formula; symmetry; case; method; mean atomic volume [Å3/atom]; experimental value
Tl2Ag2ZrSe4; C2/m; -; r2SCAN+rVV10; 24; -
rock-salt hafnium mononitride; Fm-3m, cubic; -; PBE; 12; volume 11.53 Å³/atom (diffraction)
Rh2Y; Fd-3m, cubic; -; LDA; 17; volume 17.56 Å³/atom (diffraction)
ordered Ge0.25Si0.75; P3m1, trigonal; biaxially strained by -1.6% in the (0001) plane; r2SCAN; 20; -
AlB2P3O12; C2, monoclinic; -; r2SCAN; 12; -
SnAu2Li; Pmmn, orthorhombic; -; r2SCAN; 18; -
FeV2S4; C2/m; -; PBEsol; 14; -
MnCoS2; P-3m1, trigonal; -; r2SCAN; 16; -
α-lithium metaaluminate; -; uniaxially strained by -1.5% along [0001]; rigid-ion Morse (force field); 8; unstrained LiAlO2 (P41212): volume 10.43 Å³/atom (345 K, diffraction)
Ti4InN3; R-3m, rhombohedral; -; r2SCAN; 12; -
L10 ZnPt; P4/mmm, tetragonal; -; r2SCAN; 14; volume 14.40 Å³/atom (diffraction)
cubic rubidium sulphide; -; -; r2SCAN; 39; volume 37.31 Å³/atom (diffraction)